Compound; Space group; System; experimental value; Theory; Remark; Result
Ca3Pt7Au2; R-3m; -; -; DFT-r2SCAN; -; cell volume per atom 19 A^3/atom
a-Se-Si-Sn (15 at.% Si and 9 at.% Sn, balance Se); -; -; -; r²SCAN with HSE06's shift; "a learned potential made the glass; this method failed a lab check: Tauc gap, between like materials"; calculated optical band gap (Tauc) 1.360 eV
tetragonal intermetallic TiMo7; No. 123; (113) face; -; DFT-r2SCAN; -; γ_surf 3.2 J/m2
GeBi2Sb2Te7; P-3m1; -0.75% uniaxial strain along [11-20]; -; DFT (LDA); -; "ΔE vs. the undeformed cell 0.335 meV per atom; uniaxial stress (tension positive) -0.469 GPa"
rhombohedral ReB2 (rhenium boride); No. 166; (10-10) in-plane biaxial strain of +0.8%; -; DFT-PBEsol; -; lowest optical-branch frequency at the BZ center (negative for an imaginary mode) 84.53 cm^-1
monoclinic MnMgSi2O6; No. 15; (010) face, top layer MgO2, then MnO2, from the bulk band edges; -; r²SCAN+U; -; VBM depth below vacuum 6.4 eV
rhombohedral Rb2KPa3S8 (rubidium potassium protactinium sulfide); No. 160; -; -; r²SCAN+rVV10; -; magnetic moment 0.1 μ_B/atom
Ba4Ir3NbO12; R-3m; -; -; DFT-r2SCAN; -; "mean phonon frequency ⟨ω⟩ for Ba atoms 98 cm^-1; mean phonon frequency ⟨ω⟩ for Ir atoms 194 cm^-1; mean phonon frequency ⟨ω⟩ for Nb atoms 253 cm^-1; mean phonon frequency ⟨ω⟩ for O atoms 419 cm^-1"
Y2SbTe; R3m; -; -; r²SCAN+rVV10; -; DOS at the Fermi level (SOC included) 0.66 per eV per atom
YPt4GaAl2; R-3m; neutral Al-on-Ga antisite, 32-atom cell; -; DFT-PBEsol; -; average DOS within approximately ±0.4 eV of the Fermi level 0.261 states/eV per atom
tetragonal intermetallic LaPdAl3; No. 107; -; -; DFT-r2SCAN; -; "ε1 at 633 nm -7.1; ε″(633 nm) 20"
hexagonal intermetallic TiNiCuAl; No. 187; using the ZrNiCuAl cell parameters; -; HISS; -; calculated energy gap 0.0 eV
monoclinic Tm5V2O12 (thulium vanadium oxide); No. 12; -; -; r²SCAN+U; -; "electron effective mass for density of states calculations 22 m_0; effective density of states for electrons at T = 300 K 2.7e+21 per cm³; energy offset of the next same-spin conduction band 0.30 eV; hole effective mass mp* 9.8 m_0; hole density-of-states effective mass 13 m_0; effective valence band density of states (300 K) 1.1e+21 per cm³"
orthorhombic Ba4PoSe3; No. 47; -; -; r²SCAN+rVV10; -; "barium 5p occupation number per atom 6.0; Ba 5p-band center vs. VBM (occupied states) -12.45 eV; polonium 6p occupation number per atom 5.4; Po 6p-band center vs. VBM (occupied states) -0.88 eV; selenium 4p occupation number per atom 5.5; Se 4p-band center vs. VBM (occupied states) -1.20 eV"
tetragonal Li4RhH5 (lithium rhodium hydride); No. 139; -; -; r²SCAN + spin-orbit coupling; The undoped crystal's own electrons and holes change the coefficient by 10 μV/K or more up to 10²¹ per cm³ at 300 K, up to 10²¹ at 600 K and up to 10²¹ at 900 K, and the second set's often at heavier doping and lower temperature too. Those values, of which some even have their sign reversed, hang on the overlap, and on giving electrons and holes the same relaxation time. r2SCAN can close a real gap; "relaxation-time-normalized electrical conductivity of the undoped crystal parallel to the a axis at 300 K 320 ×10¹⁸ per Ω m s; relaxation-time-normalized electrical conductivity of the undoped crystal parallel to the a axis at 600 K 320 ×10¹⁸ per Ω m s; relaxation-time-normalized electrical conductivity of the undoped crystal parallel to the a axis at 900 K 310 ×10¹⁸ per Ω m s; intrinsic c-axis conductivity normalised by the relaxation time τ at 300 K 480 ×10¹⁸ per Ω m s; intrinsic c-axis conductivity normalised by the relaxation time τ at 600 K 480 ×10¹⁸ per Ω m s; intrinsic c-axis conductivity normalised by the relaxation time τ at 900 K 480 ×10¹⁸ per Ω m s"
trigonal ZrWNb2N4 (zirconium tungsten niobium nitride); No. 156; -; -; DFT-PBEsol; -; "lowest optical-branch frequency at the BZ center (negative for an imaginary mode) 90.09 cm^-1; basal-plane resistivity due to electron-phonon scattering at 300 K 59.20 μΩ-cm; c-axis resistivity due to electron-phonon scattering at 300 K 165.3 μΩ-cm; λ 1.129; electronic mean free path at T = 300 K 2.476 nm"
rhombohedral intermetallic SrLa3Rh8; No. 160; -; -; DFT-PBEsol; -; average DOS within approximately ±0.4 eV of the Fermi level 0.823 states/eV per atom
rhombohedral intermetallic TaRu3; No. 166; -; -; DFT-r2SCAN; -; cell volume per atom 15 A^3/atom
B2O3-I; -; -; -; DFT-r2SCAN; -; "electron–LO-phonon coupling constant αe 2.71; electron polaron binding energy 338 meV; polaron mass for electrons 3.9 m_0; valence-band Fröhlich constant 6.28; average LO phonon energy 120 meV"
hexagonal intermetallic Ti3RhIr2Ga3; No. 189; -; -; DFT-r2SCAN; -; DOS at the Fermi level (SOC included) 0.15 per eV per atom
CsRbSiSeS2; C2/m; -; -; r²SCAN+rVV10 shifted to the HSE06 gap; -; "refractive index n along [010] at λ = 589 nm 1.91; 589 nm index of refraction with vibration direction approximately normal to (100) 2.02; principal refractive index at 589 nm (axis inclined 3° to c) 2.07"
orthorhombic Bi2Al4O9 (bismuth aluminum oxide); No. 55; -; -; r²SCAN shifted to the HSE06 gap; -; "refractive index for 589 nm light polarised parallel to the a-axis 2.02; refractive index n along [010] at λ = 589 nm 2.01; refractive index at 589 nm for light polarized along c 1.98"
orthorhombic intermetallic Ir2Pt; No. 71; -; -; SevenNet-l3i5 (machine-learned potential); -; lowest optical-branch frequency at the BZ center (negative for an imaginary mode) 94.08 cm^-1
cubic Dy4Ir7Ge6 (dysprosium iridium germanide); No. 229; -; -; DFT-r2SCAN; -; cell volume per atom 17 A^3/atom
tetragonal Lu2CaSbN; No. 123; -; -; PET-MAD-S 1.6 (machine-learned potential); -; lowest optical-branch frequency at the BZ center (negative for an imaginary mode) 84.81 cm^-1
monoclinic Li2NiCoP2O8; No. 11; -; -; DFT-HSE06; -; "largest magnitude of the magnetisation integrated over one Co-centred atomic sphere 2.63 μB; largest magnitude of the magnetisation integrated over one Ni-centred atomic sphere 1.74 μB"
SrZrTeO6; P-31c; at 600 K; -; DFT-r2SCAN; -; "cutoff frequency for 50% of the phonon heat transport in 100 nm grains 65 cm^-1; cutoff frequency for 90% of the phonon heat transport in 100 nm grains 257 cm^-1"
monoclinic Ti3Hf3C2N3; No. 11; -; -; DFT-r2SCAN; -; magnetic moment 0.0 μ_B/atom
ZnSnAs2(110) (I-42d) grown on SrBi2O4(100) (C2/m); -; -; -; r²SCAN+rVV10; -; "work of separation per unit area 0.531 J/m2; shortest interatomic distance across the interface 2.08 Å; interface dipole potential 1.87 eV"
triclinic AgCu5Cl12 (silver copper chloride); No. 2; -; -; r²SCAN+U+rVV10; -; formation energy -0.7 eV/atom
argyrodite-type Ag7AsS6; -; -; volume 20.52 Å³/atom (diffraction); DFT-r2SCAN; -; cell volume per atom 21 A^3/atom
orthorhombic Th3WN6 (thorium tungsten nitride); No. 36; -; -; r²SCAN + spin-orbit coupling; -; "energy separation of the spin-split valence bands 36 meV; conduction-band spin splitting Δc 0.00 meV"